First-principles data

Ca8RhZn2 [C2/m, No. 12] was studied in DFT-r2SCAN, where its elastic constant (C44) equals 9.4 GPa, its elastic constant (C55) equals 8.3 GPa, its elastic constant (C66) equals 12.5 GPa, its elastic constant (C15) equals -5.5 GPa, its elastic constant (C25) equals 1.3 GPa and its elastic constant (C35) equals -2.1 GPa.
Within DFT-r2SCAN, La3SnC [P-1] is found to have a volume of 28.9 Å³/atom.
MnFe2Ir [P4/mmm] was studied in DFT-r2SCAN, where its field gradient Vzz (Mn) equals 2.04 ×10²¹ V/m², its field gradient's asymmetry (Mn) equals 0.00, its quadrupole coupling size (Mn) equals 16.2 MHz, its highest NQR line (Mn) equals 4.87 MHz and its field gradient Vzz (Fe) equals -3.44 ×10²¹ V/m².
V_{Pt} in PtS2 [R-3m, No. 166] was studied in r²SCAN+rVV10 with HSE06 band edges, where its transition level above valence band (-1/-2) equals 1.56 eV and its transition level below conduction band (-1/-2) equals 0.20 eV.
Within r²SCAN + SOC, RaTiO3 [Pm-3m, No. 221] is found to have a conduction spin splitting coefficient α of 0.00 eV Å.
Sn2BiSbS5 [Cm] was studied in mBJ, where its computed band gap equals 0.23 eV.
Within DFT-HSE06, BaZn2Sb2 [P-3m1, No. 164] is found to have a computed least direct gap of 0.28 eV.
MnNi5Ge [P4/mmm, No. 123] was studied in DFT-r2SCAN, where its interband ε2 (0.5 eV) equals 36, its interband ε2 (0.75 eV) equals 32, its interband ε2 (1 eV) equals 32, its interband ε2 (1.25 eV) equals 33, its interband ε2 (1.5 eV) equals 35 and its interband ε2 (2 eV) equals 29.
Within HSE06 + SOC, holes in 2H-LiNbS2 [P63/mmc] is found to have a highest power factor over relaxation time (with a coefficient of at least 100 microvolt per K, 300 K) of 2.9 ×10¹⁰ W/(m K² s) and a highest power factor over relaxation time (with a coefficient of at least 100 microvolt per K, 600 K) of 9.2 ×10¹⁰ W/(m K² s).
Within DFT-HSE06, Ca2ZnAsP [Cmc21, No. 36] is found to have an electronic permittivity of 8.35, a refractive index of 2.89, a birefringence of 0.040, a reflectance below the gap of 0.236 and an electronic polarisability of 19.4 Å³ per formula unit.
Within DFT-r2SCAN, Ga2S3 [Cm, No. 8] is found to have a band edge's slope at 300 K (valence edge at a fixed lattice) of 0.50 meV/K, a band edge's zero point shift (valence edge at a fixed lattice) of 106 meV and a band edge's shift at 300 K (valence edge at a fixed lattice) of 211 meV.
Co2RhIr2 [P-3m1] was studied in DFT-r2SCAN, where its states at the Fermi level per eV per atom of its element (Co 3d) equals 0.67, its states at the Fermi level per eV per atom of its element (Rh 4d) equals 1.28 and its states at the Fermi level per eV per atom of its element (Ir 5d) equals 0.98.
KRhAs2O7 [P-1, No. 2] was studied in r²SCAN shifted to the HSE06 gap, where its refractive index at 589 nm (at 34° from c) equals 1.91, its refractive index at 589 nm (at 46° from a) equals 1.94 and its refractive index at 589 nm (at 30° from b) equals 1.98.
C8H12ClN3O [P-1, No. 2] was studied in r²SCAN+rVV10, where its energy above hull equals 161 meV/atom, its cohesive energy equals 4.59 eV/atom and its density equals 1.48 g/cm³.
Within PET-OMat-S (machine-learned potential), TiPtPdZn [I-4m2, No. 119] is found to have a lowest optical phonon at the zone centre (negative if imaginary) of 104.2 cm⁻¹.
Ga2Ti7O6 [C2/m, No. 12] was studied in DFT-r2SCAN, where its bulk modulus equals 180 GPa.
alpha-CaF2 was studied in DFT (LDA), where its volume equals 12.6 Å³/atom. In the lab, CaF2 (Fm-3m) shows a volume of 13.58 Å³/atom (diffraction).
Within optB88-vdW, TaSn3S7Se [P3m1] is found to have a density of states within about 0.4 eV of the Fermi level of 0.202 states/eV per atom.
Within DFT-r2SCAN, LaYMn2Si2C [Cm, No. 8] is found to have a log moment slope with log volume of 1.33 and a hydrostatic bulk modulus of 90.0 GPa.
Hf4InAsN2 [P-6m2, No. 187] was studied in DFT-r2SCAN, where its unscreened plasma energy of free electrons equals 3.37 eV, its least unscreened plasma energy over polarisations equals 2.89 eV, its lowest plasmon equals 16.37 eV, its sunlight absorbed by an opaque piece equals 44 %, its daylight through a 10 nm film equals 24 % and its width of hyperbolic range equals 0.00 eV.
Ba2HgNpS6 [P21/c, No. 14] was studied in r²SCAN+rVV10, where its field gradient Vzz (Ba) equals -4.94 ×10²¹ V/m², its field gradient's asymmetry (Ba) equals 0.52, its quadrupole coupling size (Ba) equals 28.2 MHz and its highest NQR line (Ba) equals 14.7 MHz.
Within r²SCAN+rVV10, Sr2MgCl6 [P21/c] is found to have a field gradient Vzz (Sr) of -3.06 ×10²¹ V/m², a field gradient's asymmetry (Sr) of 0.30, a quadrupole coupling size (Sr) of 22.6 MHz, a highest NQR line (Sr) of 3.73 MHz, a field gradient Vzz (Mg) of 0.66 ×10²¹ V/m² and a field gradient's asymmetry (Mg) of 0.97.
P-type carriers in SrTe3O8 [P42/m, No. 84] was studied in HSE06 + SOC, where its Seebeck coefficient at 300 K (doping 1e+18 per cm³) equals 632 μV/K, its Seebeck coefficient at 300 K (doping 1e+19 per cm³) equals 434 μV/K, its Seebeck coefficient at 300 K (doping 1e+20 per cm³) equals 240 μV/K and its Seebeck coefficient at 300 K (doping 1e+21 per cm³) equals 65 μV/K.
Within r²SCAN with HSE06 band edges, P_{i} in chalcopyrite MgSiP2 is found to have a zero phonon line (hole capture at charge 0) of 1.01 eV and a relaxation energy (hole capture at charge 0) of 0.63 eV.